Calculated properties

B4CuLi6O10 (P-1); r2SCAN meta-GGA; atomic volume: 9.4 A^3/atom [expt.: B4CuLi6O10 (P1): volume = 9.40 Å³/atom (153 K, diffraction)]
Al7Ca3Mg2 (R-3m); r2SCAN meta-GGA; atomic volume: 21.4 A^3/atom
As2CaMn2 (P-3m1); r2SCAN meta-GGA (remark: not the ground state; doubtful); atomic volume: 22.4 A^3/atom
AlMo (C2/m); r2SCAN+SOC; atomic volume: 15.2 A^3/atom
Co3V (P63/mmc); LAK; atomic volume: 12.3 A^3/atom [expt.: Co3V (P6/mmm): volume = 11.21 Å³/atom (diffraction)]
Ca4AuSn8 (Pmm2); r2SCAN meta-GGA; atomic volume: 27.6 A^3/atom
PbLa4Se3 (I4/mmm); r2SCAN+rVV10; atomic volume: 30.2 A^3/atom
SnZnZr6 (Pm-3); r2SCAN meta-GGA; atomic volume: 21.6 A^3/atom
PtSeTe (C2/m); r2SCAN+rVV10; atomic volume: 23.3 A^3/atom
B3H12KSr (Pna21); r2SCAN meta-GGA; atomic volume: 10.8 A^3/atom
MoPt (P4/nmm); HSE06 hybrid DFT; atomic volume: 15.2 A^3/atom
C34H42N6NiS4 (P-1); DFT-LDA (remark: doubtful: the cell isn't fully relaxed); atomic volume: 9.2 A^3/atom [expt.: volume = 10.96 Å³/atom (296 K, diffraction)]
B2AsN (P-4m2), +1.5% biaxial strain in the (001) plane; r2SCAN meta-GGA; atomic volume: 9.8 A^3/atom
Ge2MoNb2 (P4/mbm); HSE06 hybrid DFT; atomic volume: 16.0 A^3/atom
GeMg2N4Si (Pmn21); r2SCAN meta-GGA; atomic volume: 11.1 A^3/atom
Bi3O2S3 (I4/mmm); r2SCAN+rVV10; atomic volume: 20.5 A^3/atom [expt.: volume = 20.31 Å³/atom (diffraction)]
Sn3SiGe (Imma); PET-OMAD-S (machine-learned potential); atomic volume: 28.9 A^3/atom
Hf4S5Se3 (P3m1); optB88-vdW; atomic volume: 23.5 A^3/atom
Al2PAs (P3m1), +2.4% biaxial strain in the (0001) plane; r2SCANh; atomic volume: 22.3 A^3/atom
layered perovskite Sr2RuO4 (I4/mmm); vdW-DF-cx; atomic volume: 13.4 A^3/atom [expt.: volume = 13.63 Å³/atom (295 K, diffraction)]
dimagnesium carbide (Fm-3m); PET-OMat-S (machine-learned potential); atomic volume: 13.6 A^3/atom
CuZr4Se4S4 (F-43m); r2SCAN meta-GGA; atomic volume: 22.6 A^3/atom
Cu3Au-type Pt3V, uniaxially strained by +1.5% along [001]; r2SCAN+rVV10; atomic volume: 14.8 A^3/atom [expt.: unstrained Pt3V (Pm-3m): volume = 14.49 Å³/atom (diffraction)]
CdSe5Sn4 (I4/mmm); HSE06 hybrid DFT; atomic volume: 26.8 A^3/atom
NiAs-type FeSb (P63/mmc); r2SCAN meta-GGA; atomic volume: 18.5 A^3/atom
Hg2S2Se2Si (P1); MACE-MPA-0 (machine-learned potential); atomic volume: 26.2 A^3/atom
Mg3Ni2 (P42/mnm); r2SCAN meta-GGA; atomic volume: 15.8 A^3/atom
Cl3Cs2Tl (Immm), +1.5% (001) biaxial strain; PET-OMAD-S+D3(BJ) (machine-learned potential); atomic volume: 36.2 A^3/atom
Sr7Ga16CrTe16Se16 (P2); r2SCAN meta-GGA; atomic volume: 30.5 A^3/atom
LiNa3S4 (Amm2); HSE06 hybrid DFT; atomic volume: 25.8 A^3/atom
Ag3GeInO5 (P-1); r2SCAN meta-GGA; atomic volume: 13.6 A^3/atom
SnGeSb2Te2 (P3m1); r2SCAN+rVV10; atomic volume: 30.1 A^3/atom